DFT results

* ullmannite-type IrSbS, element: Sb: a learned potential, harmonic, on a structure that the potential relaxed and DFT didn't ratio of the lowest phonon gap's upper edge to its lower (1 if there is no gap) by a learned potential 1.2, zero-point energy by a learned potential 41.3 meV per atom, vibrational entropy at 298 K by a learned potential 81.6 J/(mol K), mean frequency of Sb's vibrations by a learned potential 182 cm⁻¹, root-mean-square displacement of Sb along one axis at 298 K by a learned potential 0.056 Å
* D022 TiAl₃ (space group I4/mmm): PBEsol, quasi-harmonic to first order, at constant pressure heat capacity at constant pressure at 300 K by PBEsol 90.0 J/(mol K) [observed: heat capacity 98.38 J/(mol K) (298 K)]
* Fr₂TeAt₆ (space group Fm-3m): r2SCAN+rVV10, harmonic, at constant volume harmonic heat capacity at 298 K by r2SCAN 223.2 J/(mol K)
* SrO (space group P63/mmc), temperature: 300: self-consistent phonons (a learned potential corrected by PBEsol, on DFT's structure as the potential relaxed it when warm) vibrational entropy at 300 K by SCPH in a potential corrected to PBEsol 54.6 J/(mol K), temperature from which it is stable by SCPH in a potential corrected to PBEsol 0.0 K [observed: SrO (Fm-3m): standard entropy 54.4 J/(mol K) (298 K)]
* layered LiCoO₂ (space group R-3m): PBEsol lowest optical phonon at the zone centre (negative if imaginary) 247.3 cm⁻¹, mean linear thermal expansion coefficient at 300 K 11.28 10⁻⁶/K, thermal expansion coefficient across the c axis at 300 K 7.960 10⁻⁶/K, thermal expansion coefficient along the c axis at 300 K 17.91 10⁻⁶/K, mean Grüneisen parameter at 300 K 1.388, heat capacity at constant pressure at 300 K 72.84 J/(mol K) [observed: linear thermal expansion coefficient 13 10⁻⁶/K (polycrystal, 95% dense, 323 to 673 K, dilatometry), heat capacity 71.56 J/(mol K) (298.15 K, adiabatic calorimetry)]
* Cd3GeSe5 (space group C2221): PET-MAD, quasi-harmonic to first order, at constant pressure (on a structure that the potential relaxed and DFT didn't) heat capacity at constant pressure at 300 K by a learned potential 216.0 J/(mol K)
* LiBO₂ (space group P2₁/c): PBEsol, quasi-harmonic to first order, at constant pressure, with the electrons' part, if any heat capacity at constant pressure at 300 K by PBEsol 60.0 J/(mol K) [observed: heat capacity 59.8 J/(mol K) (298.15 K)]
* sodium lithium beryllium fluoride Na₂LiBeF₅ (space group P4/nmm), element: Li: a learned potential, harmonic, at constant volume, on a structure that the potential relaxed and DFT didn't harmonic heat capacity at 298 K by a learned potential 178.2 J/(mol K)
* BeAu intermetallic (space group Pm-3m): PBEsol mean linear thermal expansion coefficient at 300 K 16.31 10⁻⁶/K, mean Grüneisen parameter at 300 K 2.729, heat capacity at constant pressure at 300 K 47.26 J/(mol K), entropy at 298.15 K 69.42 J/(mol K)
* TiRh₆Ir₃ intermetallic (space group C2/m): PBEsol, quasi-harmonic to first order, at constant pressure, with the electrons' part, if any heat capacity at constant pressure at 300 K by PBEsol 247 J/(mol K)
* hafnium tantalum carbide HfTa₃C₄ (space group Pm-3m): PET-OMAD-S (machine-learned potential) mean linear thermal expansion coefficient at 300 K 5.560 10⁻⁶/K, mean Grüneisen parameter at 300 K 1.768, heat capacity at constant pressure at 300 K 148.72 J/(mol K), entropy at 298.15 K 171.12 J/(mol K)
* rock-salt CaTe (space group Fm-3m): PBEsol mean linear thermal expansion coefficient at 300 K 15.55 10⁻⁶/K, mean Grüneisen parameter at 300 K 1.478, heat capacity at constant pressure at 300 K 49.22 J/(mol K), entropy at 298.15 K 80.76 J/(mol K) [observed: standard entropy 80.8 J/(mol K) (B1, 298.15 K)]
* Er2NiGe6 (space group Amm2): a learned potential, quasi-harmonic to first order, at constant pressure, on a structure that the potential relaxed and DFT didn't heat capacity at constant pressure at 300 K by a learned potential 217.8 J/(mol K)
* BaMg2F6 (space group P63/mcm): PBEsol, harmonic ratio of the lowest phonon gap's upper edge to its lower (1 if there is no gap) by PBEsol 1, zero-point energy by PBEsol 49.8 meV per atom, vibrational entropy at 298 K by PBEsol 225.0 J/(mol K), harmonic heat capacity at 298 K by PBEsol 190.8 J/(mol K)
* perovskite KZnF₃ (space group Pm-3m): PBEsol lowest optical phonon at the zone centre (negative if imaginary) 120.2 cm⁻¹, mean linear thermal expansion coefficient at 300 K 14.63 10⁻⁶/K, mean Grüneisen parameter at 300 K 1.262, heat capacity at constant pressure at 300 K 114.80 J/(mol K), entropy at 298.15 K 151.15 J/(mol K) [observed: linear thermal expansion coefficient 15 10⁻⁶/K (295 K, X-ray diffraction)]
* monteponite (CdO): PBEsol mean linear thermal expansion coefficient at 300 K 12.68 10⁻⁶/K, mean Grüneisen parameter at 300 K 1.938, heat capacity at constant pressure at 300 K 45.82 J/(mol K), entropy at 298.15 K 57.72 J/(mol K) [observed: linear thermal expansion coefficient 14.33 10⁻⁶/K (305 to 1005 K), heat capacity 43.4 J/(mol K) (298.15 K, evaluated compilation), standard entropy 55 J/(mol K) (cubic)]
* Y4Cd3Hg (space group Im-3m): PBEsol mean linear thermal expansion coefficient at 300 K 12.93 10⁻⁶/K, mean Grüneisen parameter at 300 K 1.543, heat capacity at constant pressure at 300 K 204.72 J/(mol K), entropy at 298.15 K 374.56 J/(mol K)
* lithium nickel oxide LiNiO₂ (space group C2/m): harmonic phonons (r2SCAN+U, with PBEsol+U's Born charges) ratio of the lowest phonon gap's upper edge to its lower (1 if there is no gap) by r2SCAN+U 1, zero-point energy by r2SCAN+U 71.2 meV per atom, vibrational entropy at 298 K by r2SCAN+U 60.4 J/(mol K), harmonic heat capacity at 298 K by r2SCAN+U 74.8 J/(mol K)
* radium lead fluoride RaPb₂F₆ (space group P-3m1): r2SCAN, harmonic ratio of the lowest phonon gap's upper edge to its lower (1 if there is no gap) by r2SCAN 1.18, zero-point energy by r2SCAN 28.4 meV per atom, vibrational entropy at 298 K by r2SCAN 342.9 J/(mol K)
* Li₂AuSn intermetallic (space group F-43m): PBEsol lowest optical phonon at the zone centre (negative if imaginary) 116.3 cm⁻¹, mean linear thermal expansion coefficient at 300 K 20.25 10⁻⁶/K, mean Grüneisen parameter at 300 K 1.756, heat capacity at constant pressure at 300 K 94.48 J/(mol K), entropy at 298.15 K 135.68 J/(mol K)
* terbium gold silicide TbAuSi (space group P6₃mc): PBEsol, harmonic, at constant volume harmonic heat capacity at 298 K by PBEsol 70.5 J/(mol K)
* Ti₂CF₂ MXene: r2SCAN+rVV10, harmonic, at constant volume harmonic heat capacity at 298 K by r2SCAN 96.0 J/(mol K)
* rubidium silver palladium oxide Rb₃AgPdO₄ (space group Cmcm): a learned potential, harmonic, at constant volume, on a structure that the potential relaxed and DFT didn't harmonic heat capacity at 298 K by a learned potential 190.8 J/(mol K)
* face-centered cubic Pt: PBEsol mean linear thermal expansion coefficient at 300 K 8.269 10⁻⁶/K, mean Grüneisen parameter at 300 K 2.571, heat capacity at constant pressure at 300 K 25.79 J/(mol K), entropy at 298.15 K 40.68 J/(mol K) [observed: linear thermal expansion coefficient 9 10⁻⁶/K (fcc, 293 K), Grüneisen parameter 2.54 (fcc), heat capacity 25.4 J/(mol K) (fcc), standard entropy 9.95 cal/(mol K) (Ag type (fcc), 298 K)]